First-principles data

Compound	Symmetry	Case	measured	Method	Calculated electronic band gap [eV]
BaSc₂Pt₉	No. 166	-	-	r2SCAN meta-GGA	0.00
YSc2Ga2N5	R3m	-	-	HSEsol	1.80
SmSnO	No. 129	lattice parameters set to LuSnO values	-	HSE06 hybrid DFT	0.00
FeN₂ (iron pernitride)	No. 58	-	-	DFT (PBEsol)	0.00
cubic rubidium perchlorate	-	-	-	HSE06 hybrid DFT	7.24
C7H15NO10Zn	P-1	-	-	HSE06 hybrid DFT	4.60
ZrSn3O8	Pmmm	-	-	HSE06 hybrid DFT	3.36
La2SiN3	Cmce	-	-	HSE06 hybrid DFT	0.00
Sr₂PdTiO₆	No. 87	-	-	HSE06 hybrid DFT	2.31
SrCaI₄	No. 65	-	-	HSE06 hybrid DFT	4.75
TiNbVN₃	No. 8	-	-	HSE12s	0.00
In3AsS3	Cm	-	-	an optimally tuned hybrid with spin-orbit coupling	1.61
ScGa₂Al₂N₅	No. 160	-	-	evGW0@r²SCAN	3.95
cubic potassium metatantalate	-	-	band gap = 3.57 eV (cubic perovskite, electroreflectance)	DD-RSH-CAM with spin-orbit coupling	4.43
CoSbTe	No. 31	lattice parameters set to IrSbTe values	-	r2SCAN meta-GGA	0.00
Cu₄Al₃(112̄0) slab	No. 160	6.8 Å thick film	bulk Cu4Al3 (monoclinic): band gap = 0 eV (metallic, no gap)	HSE06 hybrid DFT	0.00
CoPt3	R-3m	(11-20) surface, 4.1 Å film	-	HSE06 hybrid DFT	0.00
scheelite gadolinium orthoniobate(001) slab	-	5.5 Å thick film	GdNbO4 (C2/c): optical gap = 4.93 eV (from a fit that allows for excitons, at an unstated temperature, by diffuse reflectance, on a powder)	HSEsol	5.71
Fe₂WMoS₈	No. 44	-	-	r²SCAN+D3(BJ)	0.00
NbTiW4CN5	Pm	-	-	HSE06 hybrid DFT	0.00
CaTiSb₂	No. 160	-	-	MS0	0.00
TlAgMnSnI₆	No. 146	-	-	PBEsol+DMFT	2.52
Sr2TeI2	R-3m	-	-	HSE06 hybrid DFT	3.59
Cd₃Zn₂S₅	No. 119	-	-	HSE03+SOC	2.21
trirutile zinc tantalate	-	[001] axis strained by +3%, remaining dimensions unchanged	unstrained ZnTa2O6 (Pbcn): band gap = 4.36 eV	HSE06 hybrid DFT	4.38
Rb5AgBi2	P63/mmc	-	-	HSE06 hybrid DFT	0.50
HfZrTi₂Nb₄Ge₄	No. 38	P = 4 GPa	-	SCAN	0.00
BiMnS₂Cl	No. 62	-	-	r2SCAN meta-GGA	2.01
BaPd₃Ge₂	No. 191	-	-	HSE06 hybrid DFT	0.00
Ta₂O₅ (ditantalum pentoxide)	No. 59	+0.8% equibiaxial strain in (100)	unstrained Ta2O5 (phase not stated): band gap = 4.0 eV (approximate)	r²SCAN+rVV10	2.94
Hf₃Ga	No. 221	-	-	r2SCAN meta-GGA	0.00
K₂USbO₆	No. 225	-	-	HSE06 hybrid DFT	3.57